First-principles data

r²SCAN+rVV10 run on Li5Cd2In2Bi5 (C2/m) finished: bulk modulus = 31 GPa
SevenNet-l3i5 (machine-learned potential) run on Nb2HfSi3Ge3 (C2) finished: bulk modulus = 132 GPa
DFT-r2SCAN run on η′-Sn5Cu6 finished: bulk modulus = 94 GPa [expt.: bulk modulus = 84.4 GPa (ultrasonic pulse-echo)]
DFT-r2SCAN run on CaZr2Zn9 (R-3m) finished: bulk modulus = 93 GPa
r²SCAN+rVV10 run on Pd2InF8 (palladium indium fluoride) (C2/m) finished: bulk modulus = 56 GPa
DFT-r2SCAN run on intermetallic Ti7Pd11In2 (P4/mmm) finished: bulk modulus = 157 GPa
DFT-r2SCAN run on Bi10PdCoLa13Te3 (R3) finished: bulk modulus = 53 GPa
r²SCAN+U run on Ba3Fe2SnO9 (barium iron tin oxide) (P-3m1) finished: bulk modulus = 144 GPa
r²SCAN+U run on AlCr7O12 (aluminum chromium oxide) (R-3) finished: bulk modulus = 236 GPa
DFT-r2SCAN run on Ni8Gd7SbO16 (P-1) finished: bulk modulus = 110 GPa
r²SCAN+rVV10 run on NiNbCaLi2Na3As4 (P1) finished: bulk modulus = 49 GPa
DFT-r2SCAN run on La6ZnGa (I4/mmm) finished: bulk modulus = 34 GPa
PET-OMAD-S+D3(BJ) (machine-learned potential) run on Li2ZrI6 (R-3) finished: bulk modulus = 20 GPa
r²SCAN+rVV10 run on Ba6Se5 (C2/m) finished: bulk modulus = 32 GPa
DFT-r2SCAN run on LaNbO4 (lanthanum niobium oxide) (I41/amd) finished: bulk modulus = 115 GPa [expt.: LaNbO4 (C2/c): bulk modulus = 111 GPa]
DFT-r2SCAN run on elpasolite InKRb2F6 finished: bulk modulus = 38 GPa
DFT-r2SCAN run on HfOS (P213) finished: bulk modulus = 151 GPa
DFT-r2SCAN run on intermetallic Y5Au4In (P4/mmm) finished: bulk modulus = 85 GPa
DFT-r2SCAN run on Sc4Mg3Bi (C2/m) finished: bulk modulus = 54 GPa
DFT-r2SCAN run on NaAlAsO4F (C2/c) finished: bulk modulus = 106 GPa
DFT-r2SCAN run on Ni4Au2Si7 (nickel gold silicide) (C2/m) finished: bulk modulus = 167 GPa
r²SCAN+rVV10 run on Pd2Li4GeTe (P-4m2) finished: bulk modulus = 66 GPa
DFT-r2SCAN run on MgInCrS4 (magnesium indium chromium sulfide) (Imma) finished: bulk modulus = 78 GPa
DFT-r2SCAN run on kesterite-type ZnCu2GeSe4 finished: bulk modulus = 68 GPa